Calculated properties

We ran r²SCAN+rVV10 shifted to the HSE06 gap on SbOSe in C2 and found that its refractive index extrapolated to infinite wavelength is 2.73, its electronic dielectric constant is 7.46, its index of refraction n for 589 nm light is 3.29, its birefringence Δn at long wavelengths is 0.174, its optical anisotropy Δn (589 nm) is 0.509 and its photon energy at which the direct absorption coefficient reaches 1 μm⁻¹ is 2.03 eV.
When Sr₂RuH₆ in Fm3̄m is calculated with DFT (r2SCAN), the electron–LO-phonon coupling constant αe is 2.55, the polaronic binding energy of a conduction electron is 100 meV, the electron polaron effective mass is 1.2 m₀ and the average LO phonon energy is 38 meV.
We ran DFT (r2SCAN) on LaSn in Cmcm and found that its ħω_max is 18 meV.
When MgZn₃Te₄ in I4̄2m is calculated with r²SCAN and r²SCAN+rVV10 (remark: signs depend on the cell's orientation), the r63 (ionic) is 0.11 pm/V and the r41 (ionic) is 0.06 pm/V.
We ran DFT (r2SCAN) on VNi2Ru in I-4m2 and found that its nearest-neighbour Ni–Ni distance is 2.55 Å, its closest V–Ni contact distance is 2.55 Å and its closest V–Ru contact distance is 2.55 Å.
When ScMgHfAg in P4mm is calculated with DFT (r2SCAN), the ρ × λ (worst axis) is 26.3 ×10⁻¹⁶ Ω m².
We ran hybrid DFT (HSE06) on Mn5VO8 in C2/m and found that its computed minimum direct band gap is 2.59 eV.
Experiment gives CaTiF5 (C2/c) a volume of 14.94 Å³/atom (293 K, diffraction). We ran r²SCAN+U on CaTiF₅ in C2/c and found that its V/N is 14.9 Å³/atom.
Experiment gives unstrained InSb (F-43m) a volume of 34.12 Å³/atom (diffraction). We ran DFT (r2SCAN) on InSb (indium(III) antimonide) (+1.2% uniaxial strain parallel to [001]) and found that its V/N is 35.4 Å³/atom.
We ran r²SCAN+rVV10 on La₂EuO₃ in P3̄m1 (remark: the magnetic order is undecided) and found that its net magnetic moment μ is 1.17 μ_B/atom.
We ran r²SCAN+rVV10 on P42/mnm MgF2(101) on R-3 La4Ti3O12(01-12) and found that its work of interfacial separation is 1.37 J m-2, its shortest nearest-neighbor distance across the interface is 1.97 Å and its interface dipole Δ is 2.96 eV.
We ran DFT (r2SCAN) on TaNi₂Cu in I4̄m2 (constrained to the ZrNi₂Cu lattice) and found that its net magnetic moment μ is 0.12 μ_B/atom.
When Ba₂LaWO₆ in C2/m is calculated with r²SCAN+U, the average spin moment per W atom including induced moments is 1 μB.
We ran DFT (r2SCAN) on CeRu3Si2 in P6/mmm and found that its net magnetic moment μ is 0.07 μ_B/atom.
When C₁₃H₁₄FNO₂S₂Si in P1̄ is calculated with r²SCAN+rVV10, the ⟨q_Bader⟩(N) is -1.23 e, the ⟨q_Bader⟩(Si) is 2.96 e, the ⟨q_Bader⟩(O) is -1.36 e and the ⟨q_Bader⟩(S) is 1.52 e.
We ran r²SCAN+rVV10 on CaAlC in R-3m and found that its zz component of the Ca electric-field-gradient tensor in its principal axis system is -2.42 ×10²¹ V/m², its EFG asymmetry parameter η at the Ca site is 0.00, its Ca quadrupolar coupling constant CQ (absolute value) is 2.39 MHz, its highest-frequency Ca NQR line is 0.512 MHz, its zz component of the Al electric-field-gradient tensor in its principal axis system is 0.83 ×10²¹ V/m² and its EFG asymmetry parameter η at the Al site is 0.00.
We ran DFT (r2SCAN) on NaAlMo₂O₈ (sodium aluminum molybdate) in C2/c and found that its elastic constant C44 is 29.4 GPa, its elastic constant C55 is 22.8 GPa, its elastic constant C66 is 31.9 GPa, its elastic constant C15 is -1.7 GPa, its elastic constant C25 is -9.9 GPa and its elastic constant C35 is -6.9 GPa.
When Sr₃PdBi₂ in Pnma is calculated with r²SCAN+rVV10, the V/N is 33.0 Å³/atom.
We ran DFT (r2SCAN) on Rb₃Ho₂ErO₆ in C2/m and found that its density-of-states mass of conduction electrons is 1.3 m₀, its Nc at 300 K is 3.7e+19 cm⁻³, its energy separation to the next conduction band is 0.93 eV, its hole eff. mass is 2.2 m₀, its density of states effective mass of holes is 6.6 m₀ and its NV (300 K) is 4.3e+20 cm⁻³.
When Ru₂RhAl₃ in P3̄m1 is calculated with DFT (r2SCAN), the lattice constant a is 4.214 Å and the c lattice constant is 5.156 Å.
We ran r²SCAN+U on CsFeMo₂O₈ in P3̄m1 and found that its ΔEf is -1.99 eV atom⁻¹.
When LaV3O9 in C2221 is calculated with DFT (r2SCAN), the energy above the hull (EAH) is 34 meV/atom, the cohesive energy of the solid is 6.16 eV atom⁻¹ and the density is 3.44 g/cm3.
When SnF₂ (tin(II) fluoride) in C2/m is calculated with r²SCAN+rVV10, the average volume of tin atoms by Bader partitioning is 22.1 Å^3 and the average volume of fluorine atoms by Bader partitioning is 14.9 Å^3.
When Re₄Si₇ in Cm is calculated with HSE06+SOC, the relaxation-time-normalized electrical conductivity of the undoped crystal along its most conductive axis at 300 K is 0.017 ×10¹⁸ per Ω m s, the relaxation-time-normalized electrical conductivity of the undoped crystal along its most conductive axis at 600 K is 0.54 ×10¹⁸ per Ω m s, the relaxation-time-normalized electrical conductivity of the undoped crystal along its most conductive axis at 900 K is 2.0 ×10¹⁸ per Ω m s, the undoped electrical conductivity over relaxation time along the second principal axis at 300 K is 0.011 ×10¹⁸ per Ω m s, the undoped electrical conductivity over relaxation time along the second principal axis at 600 K is 0.42 ×10¹⁸ per Ω m s and the undoped electrical conductivity over relaxation time along the second principal axis at 900 K is 1.9 ×10¹⁸ per Ω m s.